DFT results

When InBAs2 in P3m1 is calculated with SCAN, the density of electronic states g(E) within roughly 0.2 eV on either side of the Fermi level is 0.142 states/eV per atom.
We ran WC on AgCuTi in P3m1 and found that its density of electronic states g(E) within roughly 0.2 eV on either side of the Fermi level is 0.832 states/eV per atom and its mean Fermi speed is 3.363 10⁵ m/s.
We ran DFT-LDA on RuCoNiAl3 in P4mm and found that its density of electronic states g(E) within roughly 0.2 eV on either side of the Fermi level is 0.393 states/eV per atom.
We ran DFT (PBEsol) on WAlN2 in P3m1 and found that its density of electronic states g(E) within roughly 0.2 eV on either side of the Fermi level is 0.661 states/eV per atom, its mean Fermi speed is 2.471 10⁵ m/s, its Hill shear modulus is 103.2 GPa, its Young's modulus E in the Hill approximation is 272.5 GPa, its stiffness matrix element C11 is 388.0 GPa and its stiffness matrix element C12 is 159.4 GPa.
When LuPd₂Si₂ in No. 139 is calculated with rSCAN, the density of electronic states g(E) within roughly 0.2 eV on either side of the Fermi level is 0.452 states/eV per atom.
When MoSiC2 in P-4m2 is calculated with DFT (r2SCAN), the density of electronic states g(E) within roughly 0.2 eV on either side of the Fermi level is 0.661 states/eV per atom, the mean Fermi speed is 3.937 10⁵ m/s, the Drude plasma energy ħω_p averaged over directions is 5.432 eV, the in-plane Drude plasma frequency is 5.686 eV, the c-axis unscreened plasma energy is 4.882 eV and the ρ0λ averaged over transport directions is 7.969 10⁻¹⁶ Ω m².
We ran DFT (PBEsol) on ZrHfC₂ in No. 123 (in the ZrTaC₂ lattice) and found that its density of electronic states g(E) within roughly 0.2 eV on either side of the Fermi level is 0.138 states/eV per atom.
When tetragonal LaC₂ in No. 139 ((001) plane strained biaxially by +1.2%) is calculated with DFT-LDA, the density of electronic states g(E) within roughly 0.2 eV on either side of the Fermi level is 0.335 states/eV per atom, the mean Fermi speed is 7.387 10⁵ m/s, the strain energy Es is 2.547 meV per atom and the mean in-plane stress σ∥ (positive = tensile) is 2.832 GPa.
When L10 TiAl ((001) plane strained biaxially by +3%) is calculated with DFT-LDA, the density of electronic states g(E) within roughly 0.2 eV on either side of the Fermi level is 0.935 states/eV per atom, the mean Fermi speed is 3.616 10⁵ m/s, the Drude plasma energy ħω_p averaged over directions is 4.753 eV, the in-plane Drude plasma frequency is 4.950 eV, the c-axis unscreened plasma energy is 4.332 eV and the ρ0λ averaged over transport directions is 8.842 10⁻¹⁶ Ω m².
When Ru₂GeSi in No. 225 is calculated with DFT (PBE), the density of electronic states g(E) within roughly 0.2 eV on either side of the Fermi level is 0.157 states/eV per atom and the mean Fermi speed is 8.872 10⁵ m/s.
When a nanosheet of VTeSe (parallel-stacked bilayer, Se on top of Te) is calculated with vdW-DF (remark: doubtful), the density of electronic states g(E) within roughly 0.2 eV on either side of the Fermi level is 0.251 states/eV per atom and the spin polarisation near the Fermi level is -20.49 %.
When OsO₂ in No. 136 is calculated with DFT (PBE), the density of electronic states g(E) within roughly 0.2 eV on either side of the Fermi level is 0.497 states/eV per atom.
When Ni₂C in No. 140 is calculated with DFT (PBEsol) (remark: doubtful), the density of electronic states g(E) within roughly 0.2 eV on either side of the Fermi level is 0.386 states/eV per atom and the ρ × λ parallel to the c axis is 42.15 10⁻¹⁶ Ω m².
When NiAs-type VP in No. 194 is calculated with DFT (PBEsol), the density of electronic states g(E) within roughly 0.2 eV on either side of the Fermi level is 0.592 states/eV per atom, the mean Fermi speed is 2.423 10⁵ m/s, the Drude plasma energy ħω_p averaged over directions is 3.227 eV, the in-plane Drude plasma frequency is 2.979 eV, the c-axis unscreened plasma energy is 3.672 eV and the ρ0λ averaged over transport directions is 14.29 10⁻¹⁶ Ω m².
When SiWO4 in Cmmm (on the lattice of SiGeO4) is calculated with revTPSS (remark: doubtful), the density of electronic states g(E) within roughly 0.2 eV on either side of the Fermi level is 0.307 states/eV per atom.
When A15 Ti₃Pt is calculated with DFT (r2SCAN), the density of electronic states g(E) within roughly 0.2 eV on either side of the Fermi level is 1.150 states/eV per atom.
When AuLi in P63/mmc is calculated with DFT (PBE), the density of electronic states g(E) within roughly 0.2 eV on either side of the Fermi level is 0.242 states/eV per atom.
We ran DFT (r2SCAN) on TiRuAgGa in No. 119 and found that its density of electronic states g(E) within roughly 0.2 eV on either side of the Fermi level is 0.570 states/eV per atom, its mean Fermi speed is 4.042 10⁵ m/s, its Drude plasma energy ħω_p averaged over directions is 4.665 eV, its in-plane Drude plasma frequency is 4.858 eV, its c-axis unscreened plasma energy is 4.254 eV and its ρ0λ averaged over transport directions is 11.06 10⁻¹⁶ Ω m².
When TaHfC₂ in No. 123 (in the TaNbC₂ lattice) is calculated with DFT-LDA, the density of electronic states g(E) within roughly 0.2 eV on either side of the Fermi level is 0.256 states/eV per atom, the mean Fermi speed is 8.015 10⁵ m/s, the Hill shear modulus is 259.4 GPa, the Young's modulus E in the Hill approximation is 635.1 GPa, the stiffness matrix element C11 is 706.9 GPa and the stiffness matrix element C12 is 299.3 GPa. In experiments on unstrained TaHfC2 (alloy, Fm-3m), the Young's modulus is 523.8 GPa.
We ran DFT-LDA on a nanosheet of NbS₂ (parallel-stacked bilayer, S on top of Nb) and found that its density of electronic states g(E) within roughly 0.2 eV on either side of the Fermi level is 0.584 states/eV per atom.
We ran DFT (PBEsol) on Li₂MgPb in No. 225 and found that its density of electronic states g(E) within roughly 0.2 eV on either side of the Fermi level is 0.248 states/eV per atom, its mean Fermi speed is 8.529 10⁵ m/s, its Hill shear modulus is 20.05 GPa, its Young's modulus E in the Hill approximation is 49.84 GPa, its stiffness matrix element C11 is 40.93 GPa and its stiffness matrix element C12 is 27.96 GPa.
When Pd ((001) plane strained biaxially by -3%) is calculated with PBE+SOC, the density of electronic states g(E) within roughly 0.2 eV on either side of the Fermi level is 1.948 states/eV per atom, the mean Fermi speed is 3.035 10⁵ m/s, the Drude plasma energy ħω_p averaged over directions is 7.405 eV, the in-plane Drude plasma frequency is 7.510 eV, the c-axis unscreened plasma energy is 7.191 eV and the ρ0λ averaged over transport directions is 4.094 10⁻¹⁶ Ω m². Measurements on unstrained Pd (Fm-3m) find a plasma energy of 5.67 eV (from infrared Drude fit, optical).
When Mn3Fe3SnGe in P-6m2 is calculated with DFT (PBE), the density of electronic states g(E) within roughly 0.2 eV on either side of the Fermi level is 0.807 states/eV per atom, the spin polarisation near the Fermi level is 24.81 % and the largest atomic spin magnetic moment is 1.891 Bohr magnetons.
When NiPtGeSi in No. 31 (in the IrPtGeSi lattice) is calculated with LAK, the density of electronic states g(E) within roughly 0.2 eV on either side of the Fermi level is 0.324 states/eV per atom.
We ran DFT-LDA on CaZn₅ in No. 191 (in the YZn₅ lattice) and found that its density of electronic states g(E) within roughly 0.2 eV on either side of the Fermi level is 0.323 states/eV per atom.
When TiMoC in No. 160 is calculated with DFT (PBEsol), the density of electronic states g(E) within roughly 0.2 eV on either side of the Fermi level is 0.723 states/eV per atom, the mean Fermi speed is 2.652 10⁵ m/s, the Drude plasma energy ħω_p averaged over directions is 3.411 eV, the in-plane Drude plasma frequency is 3.329 eV, the c-axis unscreened plasma energy is 3.571 eV and the ρ0λ averaged over transport directions is 13.19 10⁻¹⁶ Ω m².
We ran DFT-LDA on LiZnGe in No. 186 and found that its density of electronic states g(E) within roughly 0.2 eV on either side of the Fermi level is 0.309 states/eV per atom.
When alpha-Sn in No. 227 ((001) plane strained biaxially by -1.5%) is calculated with DFT (PBEsol), the density of electronic states g(E) within roughly 0.2 eV on either side of the Fermi level is 0.067 states/eV per atom, the strain energy Es is 2.911 meV per atom and the mean in-plane stress σ∥ (positive = tensile) is -0.926 GPa.
We ran DFT (r2SCAN) on a hcp Ni(0001) slab in No. 194 (d_slab = 6.0 Å) and found that its density of electronic states g(E) within roughly 0.2 eV on either side of the Fermi level is 1.299 states/eV per atom, its spin polarisation near the Fermi level is -77.68 % and its largest atomic spin magnetic moment is 0.832 Bohr magnetons.
We ran optB88-vdW on Pt₂Si in No. 139 (P = 5 GPa) and found that its density of electronic states g(E) within roughly 0.2 eV on either side of the Fermi level is 0.255 states/eV per atom and its mean Fermi speed is 10.39 10⁵ m/s.
When WTaCSi in No. 156 (in the WMoCSi lattice) is calculated with DFT-LDA, the density of electronic states g(E) within roughly 0.2 eV on either side of the Fermi level is 0.626 states/eV per atom and the mean Fermi speed is 2.938 10⁵ m/s.
When D022-TiGa₃ is calculated with DFT-LDA, the density of electronic states g(E) within roughly 0.2 eV on either side of the Fermi level is 0.365 states/eV per atom and the mean Fermi speed is 5.454 10⁵ m/s.